At the r²SCAN level, NaSnAs (P63mc) shows a V/N of 27 Å^3/atom. At the PBE level, TiTa2Os5 (P4/mmm) shows a V/N of 15 Å^3/atom. According to r²SCAN, the Ca-Co-Ni compound Ca₃Co₂Ni₇ (No. 166) has a V/N of 14 Å^3/atom. At the HSE06 level, the sodium lithium tantalum sulfide Na₅Li₄Ta₃S₁₂ (No. 121) shows a V/N of 25 Å^3/atom. At the r2SCAN+rVV10 level, La₃PSe₃ (No. 221) shows a V/N of 31 Å^3/atom. According to r2SCAN+rVV10, Li2ZnSiO4 (Pc) has a V/N of 10 Å^3/atom. According to r2SCAN+rVV10, the barium arsenide Ba₅As₄ (No. 64) has a V/N of 34 Å^3/atom. At the PBE level, half-Heusler VRuSb (F-43m) shows a V/N of 18 Å^3/atom. According to r²SCAN, the Li-Mn-Ni-Sn compound Li₅Mn₄Ni₃Sn₄ (No. 215) has a V/N of 15 Å^3/atom. At the r2SCAN+rVV10 level, Hg₂Zn₂(SO₄)₃ (No. 9) shows a V/N of 13 Å^3/atom. According to r2SCAN+rVV10, ordered MnSe₀.₅S₀.₅ (No. 166) has a V/N of 18 Å^3/atom. According to PBE, Mn2Fe7Pt3Si8 (P4/mmm) has a V/N of 12 Å^3/atom. At the PET-OMat-S+D3(BJ) (machine-learned potential) level, ZnSe (zinc(II) selenide) (biaxially strained by +1% in the (001) plane) shows a V/N of 23 Å^3/atom. Experiment gives unstrained ZnSe (F-43m) a volume of 22.55 Å³/atom (diffraction). According to r²SCAN, the Sc-Ru-In compound Sc₂RuIn (No. 123) has a V/N of 19 Å^3/atom. In the lab, it shows a volume of 19.23 Å³/atom (293 K, diffraction). At the r2SCAN+rVV10 level, Y2TeI2 (R-3m) shows a V/N of 34 Å^3/atom. At the PET-MAD-S 1.6+D3(BJ) (machine-learned potential) level, 2H-CuInO2 (P63/mmc) (at 2 GPa) shows a V/N of 13 Å^3/atom. Measurements on CuInO2 (R-3m) at ambient pressure find a volume of 13.60 Å³/atom (diffraction). At the r²SCAN level, hcp yttrium (biaxially strained by -0.75% in the (11-20) plane) shows a V/N of 33 Å^3/atom. In the lab, unstrained Y (P63/mmc) shows a volume of 33.79 Å³/atom (diffraction). According to r²SCAN, the Sr-Pd-Ag compound SrPd₂Ag₃ (No. 191) has a V/N of 20 Å^3/atom. At the r²SCAN level, the Y-Ni-Ga compound YNi₃Ga₂ (No. 191) shows a V/N of 15 Å^3/atom. According to Stillinger-Weber (force field), zinc-blende ZnS (F-43m) (-1.5% biaxial strain in the (001) plane) has a V/N of 20 Å^3/atom. In the lab, unstrained ZnS (F-43m) shows a volume of 19.09 Å³/atom (diffraction).